Computed values

According to r²SCAN+rVV10, ordered InSb$_{0.5}$As$_{0.5}$ (#115) has a PDOS(E$_F$) of indium 5s orbitals per eV per atom of In of 0.00, a PDOS(E$_F$) of indium 5p orbitals per eV per atom of In of 0.00, a PDOS(E$_F$) of antimony 5s orbitals per eV per atom of Sb of 0.00, a PDOS(E$_F$) of antimony 5p orbitals per eV per atom of Sb of 0.004, a PDOS(E$_F$) of arsenic 4s orbitals per eV per atom of As of 0.00 and a PDOS(E$_F$) of arsenic 4p orbitals per eV per atom of As of 0.003. According to r²SCAN+rVV10, AlCuCOCl$_4$ (#2) (remark: doubtful: it includes the strain energy of another functional's geometry) has a ΔE$_f$ of -1.26 eV per atom. According to r²SCAN+rVV10, YFe (R-3m) has an incompressibility of 36 GPa. At the revTPSS level, perovskite ScPrO$_3$ shows a mean atomic volume of 13.1 A^3/atom. As measured, it has a volume of 13.01 Å³/atom (298 K, diffraction). According to r²SCAN with HSE06 band edges, the point defect F$_\text{Se}$ in Cu$_2$SiSeS$_2$ (#44) has a (+1/−1) charge transition level above the VBM of 0.59 eV and a (+1/−1) charge transition level below the CBM of 0.68 eV. At the r2SCAN level, B$_6$P (#166) shows a mass density of 2.61 g/cc, an energy relative to competing phases of -187 meV atom⁻¹ and an atomisation energy per atom of 6.12 eV per atom. As measured, it has a density of 2.6 g/cm³ (rhombohedral). According to r²SCAN+U, Cd2PdNpO6 (C2/m) has a main component V$_{zz}$ of the EFG tensor at Cd of -10.7 ×10²¹ V/m² and an asymmetry parameter of the electric field gradient at Cd of 0.72. According to r²SCAN+rVV10, InSbSe (#8) has a constant-volume specific heat (Cv, 298 K) of 0.229 J g⁻¹ K⁻¹.